Calculated properties

formula, space group, experimental value, method, remark, result
ZnS(110) [F-43m] with a Pt3Si(10-1) [C2/m] overlayer, -, -, r2SCAN+rVV10, -, shortest interatomic distance across the interface 2.16 Å; interface dipole -0.169 eV
NaPbCrCl6, No. 163, -, hybrid DFT (HSE06), -, theoretical band-gap energy 3.25 eV
Li3NbO4(110) [I-43m]/NbFeSb(110) [F-43m] interface, -, -, r2SCAN+rVV10 with HSE06 band edges, -, valence band lineup (film measured from the substrate) -3.62 eV; conduction band lineup (film measured from the substrate) 0.609 eV
Y10RuAl3, P63/mmc, -, DFT (r2SCAN), "metallic, and in good metals electrons carry most of the heat", Pugh ratio (K/G) 2.11; longitudinal acoustic velocity 4.37 km s⁻¹; shear sound velocity 2.36 km s⁻¹; mean acoustic wave velocity 2.63 km s⁻¹; θD 260 K; lower limit of lattice thermal conductivity 0.56 W/mK
CePt, Cmcm, volume 23.78 Å³/atom (diffraction), rVV10, -, volume 24.6 Å^3/atom
Ni3O4, No. 65, -, GW (G0W0@r2SCAN), -, Z_VBM 0.62; renormalisation factor Z at the conduction-band minimum 0.68
GdMo5O8 (011) surface, No. 14, -, r2SCAN+U, -, adsorption energy for CO bound to a cationic metal or metalloid centre -1.01 eV
ScInS2, No. 166, -, G0W0@r2SCAN, -, "Nv*K* (holes, G_0W_0) 1.7; G0W0 hole effective mass along the lightest direction 0.15 m₀; maximum directional hole effective mass (G₀W₀) 0.88 m₀; assured G₀W₀ valence-band complexity factor 1.7; assured hole density-of-states effective mass (G0W0) 0.49 m₀"